Calculated properties

| Compound | Space group | System | Functional | Result | measured |
|---|---|---|---|---|---|
| P-3m1 SnS2(0001) on R-3m Tl2O(0001) | - | - | r2SCAN+rVV10 with HSE06 band edges | valence offset (film less substrate) -1.65 eV; conduction offset (film less substrate) -0.33 eV | - |
| Ir$_{4}$PdIn$_{5}$ | P4/mmm, tetragonal | - | r2SCAN | field gradient Vzz (Pd) 3.50 ×10²¹ V/m²; field gradient's asymmetry (Pd) 0.00; quadrupole coupling size (Pd) 55.8 MHz; highest NQR line (Pd) 16.7 MHz | - |
| scheelite-type LuVO4 | I41/a | Ir substituting for V, 1 in 4 | r2SCAN | theoretical widest gap near the Fermi level 0.634 eV; theoretical gap between filled and empty levels 0.634 eV | undoped LuVO4 (I41/amd): band gap 3.76 eV (optical absorption) |
| La$_{2}$Ru$_{2}$Si$_{2}$B | C2/m, monoclinic | - | r2SCAN | wavelength (dip in reflectance) 690 nm; reflectance (dip in reflectance) 41 % | - |
| SrCaRhCu | Amm2, orthorhombic | - | r2SCAN | shear modulus 20.6 GPa; Young's modulus 52.7 GPa; Poisson ratio 0.28; density 4.93 g/cm³; hydrostatic bulk modulus 39.7 GPa; universal anisotropy index 0.42 | - |
| aluminium nitride | - | Hf–Sc defect pair (Hf$_\text{Al}$–Sc$_\text{Al}$) | HSE06 | net spin moment (charge +1) 0 μB; net spin moment (charge 0) 1 μB; net spin moment (charge -1) 2 μB | - |
| MgPdZn$_{2}$ | Pmmn, orthorhombic | - | r2SCAN | energy of formation -0.42 eV/atom | - |
| Rb2Pd3P2 | C2 | - | r2SCAN+rVV10 | electrons per atom (filled shells, Rb 4p) 6.0; band centre from the Fermi level (filled shells, Rb 4p) -12.23 eV; electrons per atom (filled shells, Pd 4d) 9.3; band centre from the Fermi level (filled shells, Pd 4d) -3.28 eV; electrons per atom (filled shells, P 3p) 3.8; band centre from the Fermi level (filled shells, P 3p) -3.42 eV | - |
| tetragonal Ti$_{5}$Si$_{4}$(001) on a tetragonal HgCdTe$_{2}$(001) [zincblende (100)] substrate | - | - | r2SCAN+rVV10 | shortest distance across 2.66 Å; interface dipole -1.13 eV | - |
| MnFeSi2O6 | C2/c | at 300 K | r2SCAN+U | lattice thermal conductivity (a) 3.4 W/(m K); lattice thermal conductivity (b) 3.6 W/(m K); lattice thermal conductivity (c) 6.4 W/(m K) | - |
| CaLaRh | R$\bar{3}$m, rhombohedral | - | r2SCAN+rVV10 | quadrupole coupling size (La) 12.2 MHz; highest NQR line (La) 2.61 MHz; field gradient Vzz (Rh) -2.89 ×10²¹ V/m²; field gradient's asymmetry (Rh) 0.00 | - |
| K$_{2}$NaNbOF$_{5}$ | I4mm, tetragonal | - | r2SCAN | largest spin moment within a sphere 0.38 μB | - |